Computed values

r²SCAN run on KZn4(BO3)3 (#13) finished: phonon cut-off frequency ν_max = 1451 cm-1, ω_LO,max at Γ = 1451 cm-1, DOS-weighted average phonon frequency ω_av = 471 cm-1, T_D derived from the average phonon frequency = 905 K, largest frequency gap in the phonon band structure = 187 cm-1, zero-point energy = 87.7 meV atom⁻¹
r2SCAN+rVV10 run on MnGa(001) on a CuBSe2(101) substrate finished: d_min (film–substrate) = 2.49 Å
r²SCAN run on Sr(N3)2 (Fddd), (021) surface finished: E_surf = 0.3 J m⁻²
r2SCAN+rVV10 run on N2SI2 (#14), 2D sheet, 2-layer finished: surface IP = 5.7 eV
PBEsol on HSE06 bands run on hexagonal gallium monosulfide, hole transport finished: a-axis conductivity mass at 300 K = 2.5 m_e, inertial (conductivity) effective mass parallel to c at 300 K = 0.22 m_e
r²SCAN run on Li3Ba2AgTe4 (#26) finished: enthalpy of formation = -1.4 eV atom⁻¹
r²SCAN run on Ni4Ga4SiGe (C2/m) finished: cell volume per atom = 13 Å3/atom
r²SCAN run on stannite copper cadmium germanium sulfide finished: square root of the per-axis mean-square displacement (MSD) of Cu at 298 K = 0.128 Å, square root of the per-axis mean-square displacement (MSD) of Cd at 298 K = 0.120 Å, square root of the per-axis mean-square displacement (MSD) of Ge at 298 K = 0.087 Å, square root of the per-axis mean-square displacement (MSD) of S at 298 K = 0.097 Å
r²SCAN run on PrNiZn (P-62m) finished: absorptive part of the interband relative permittivity at 0.5 eV = 94, absorptive part of the interband relative permittivity at 0.75 eV = 59, absorptive part of the interband relative permittivity at 1 eV = 40, absorptive part of the interband relative permittivity at 1.25 eV = 33, absorptive part of the interband relative permittivity at 1.5 eV = 23, absorptive part of the interband relative permittivity at 2 eV = 21
r²SCAN run on PbZn2(BO3)2 (#56) finished: E_hull = 4 meV atom⁻¹, energy of cohesion = 5.24 eV atom⁻¹, crystallographic density D_x = 5.13 g/cm3, formation energy with SOC = -2.010 eV atom⁻¹
rVV10 run on C2N2Te3 (Pnma), at 2 GPa finished: effective mass of electrons = 0.58 m_e
r²SCAN run on B2 PdAl, [111] axis strained uniaxially by +1% finished: cell volume per atom = 14 Å3/atom
HSEsol run on WSe2 (P-6m2), at 2 GPa finished: calculated smallest valence-to-conduction band gap at the same k-point = 1.987 eV [expt.: WSe2 (P63/mmc) at ambient pressure: smallest direct gap = 1.69 eV (0 K, reflectance of the A exciton)]
HSE run on 4H-carborundum, complex of an interstitial N atom and an interstitial H atom (remark: shallow levels aren't counted) finished: maximum stable charge = 1 e, lowest stable q = 0 e
r²SCAN run on BaNd2MnS5 (#140) finished: antiferromagnetic ordering temperature in the absence of 4f moments = 78 K, mean-field transition temperature T_MF without 4f moments = 108 K, Weiss constant θ without 4f-electron moments = -107 K, bandwidth of the spin-wave dispersion = 11 meV, speed of the fastest magnons = 8.7 km/s, smallest spin wave velocity = 4.9 km/s
r²SCAN run on gallium orthovanadate (GaVO4) (#12) finished: cell volume per atom = 11 Å3/atom
GGA-PBEsol run on ZrNiCuAl (#216), +1.5% biaxial strain in (001), no Poisson relaxation finished: density of states within about 0.2 eV of the Fermi energy = 0.463 states/eV per atom, mean magnitude of the group velocity on the Fermi surface = 3.694 10⁵ m/s, strain energy per atom = 6.399 meV atom⁻¹, average in-plane normal stress (+ tensile, − compressive) = 4.646 GPa
HSE06+D3(BJ) run on CdHg3O4 (Pm), +1% biaxial strain in the (010) plane (remark: without LO-TO splitting) finished: highest phonon wavenumber at q = 0 (without LO–TO splitting) = 611 cm-1
r²SCAN run on LaTh3Al8 (#59) (remark: the magnetic order is undecided) finished: maximum local moment m_max = 0.19 μB, volume magnetization μ_0M = 0.01 T, modulus of the electron spin polarization P(E_F) = 17 %
r²SCAN run on LaPd9In2 (#123) finished: unscreened Drude plasma frequency ħω_p = 3.35 eV, minimum principal-axis bare plasma energy ħω_p,min = 2.61 eV, solar absorptance at zero transmittance = 42 %, fraction of daylight transmitted by a 10-nm-thick film = 18 %, spectral width of the hyperbolic regime = 0.00 eV, avg. Im ε_inter for λ from 800 to 2500 nm = 38
r2SCAN+rVV10 run on C10H10Cl4MnN2 (#15) finished: B/G = 3.17, longitudinal wave speed c_L = 4.50 km/s, v_t = 2.12 km/s, mean acoustic wave velocity = 2.39 km/s, characteristic Debye temperature Θ = 318 K, amorphous limit of the lattice thermal conductivity = 0.98 W/(m·K)
r2SCAN+U run on Sr2MnF6 (#136) finished: calculated band-gap energy = 3.9 eV
GGA-PBEsol run on yttrium disilicide (YSi2), (10-11) thin film, about 8 Å thick, with germanium in place of the outermost silicon finished: calculated band-gap energy = 0.0 eV
r²SCAN run on Sc2Rh2O7 (#227) finished: real part of the dielectric constant at a wavelength of 633 nm = 6.3, dielectric loss factor ε″ at 633 nm wavelength = 0.45